{"compound": "GeSi3", "space_group": "No. 156", "system": "biaxially strained by +1.6% in the (0001) plane", "method": "PET-OMat-S (machine-learned potential)", "E_strained − E_unstrained [meV atom⁻¹]": 6.232, "mean in-plane normal stress in the tension-positive convention [GPa]": 2.910}
{"compound": "Bi2Pb5O4F8", "space_group": "No. 44", "method": "r2SCAN+rVV10", "formation energy [eV per atom]": -2.05}
{"compound": "CsCl-type RuSi", "method": "DFT (r2SCAN)", "bulk resistivity at room temperature [μΩ-cm]": 4.7}
{"compound": "TiSCl", "space_group": "No. 119", "method": "DFT (r2SCAN)", "formation energy [eV per atom]": -1.75}
{"compound": "Sr3CoON2", "space_group": "P4/mmm", "method": "DFT (r2SCAN)", "formation energy [eV per atom]": -1.33}
{"compound": "fluorite-type Al2Pt", "method": "PBEsol with the coupling to phonons", "γ [mJ/(mol K²)]": 3.91}
{"compound": "omega-Ti", "method": "DFT (r2SCAN)", "min. optical phonon freq. at Γ (imag. as negative) [cm⁻¹]": 153.7, "ab-plane electron-phonon resistivity at 300 K [μΩ-cm]": 58.25, "phonon contribution to the c-axis resistivity at 300 K [μΩ-cm]": 54.92, "electron-phonon coupling strength λ": 0.367, "electron mean free path λ (300 K) [nm]": 3.809, "expt.": "Ti (P63/mmc): resistivity = 45.35 μΩ cm (single crystal, in the basal plane, 273 K), resistivity = 48 μΩ cm (single crystal, along c, 273 K); Ti (hcp, P63/mmc): electron–phonon coupling constant = 0.38"}
{"compound": "defect chalcopyrite Ga2CdSe4", "system": "at the lattice parameters of CdAl2Se4", "method": "DFT-PBEsol", "calculated lowest direct bandgap [eV]": 1.362, "expt.": "unstrained Ga2CdSe4 (I-4): smallest direct gap = 2.43 eV (optical absorption)"}
{"compound": "InMgAgTe3", "space_group": "No. 8", "method": "r2SCAN+rVV10, averaged at 300 K", "mean hole effective mass m_h* [m_e]": 0.54}
{"compound": "Sn6Pt6Nb5", "space_group": "No. 8", "method": "DFT-PBE", "mass per unit volume [g/cm3]": 10.55, "energy relative to the most stable decomposition products [meV atom⁻¹]": -4, "E_coh [eV per atom]": 5.62, "Fermi-level density of states [per eV per atom]": 0.55}
{"compound": "WSmBa2O6", "space_group": "No. 225", "method": "DFT-PBE", "mass per unit volume [g/cm3]": 7.47, "energy relative to the most stable decomposition products [meV atom⁻¹]": 29, "Fermi-level density of states [per eV per atom]": 0.28}
{"compound": "Pd5Ca", "space_group": "No. 191", "system": "Sr incorporated on the Ca sublattice, (0001)-oriented, in-plane biaxial strain of +1.6%, 1 of 6 sites doped", "method": "DFT-PBEsol", "unit cell dimension a [angstrom]": 5.341, "lattice parameter c [angstrom]": 4.343, "average distance from the dopant site to its 18 nearest neighbors [angstrom]": 3.344, "relative change in volume per atom [%]": 0.123}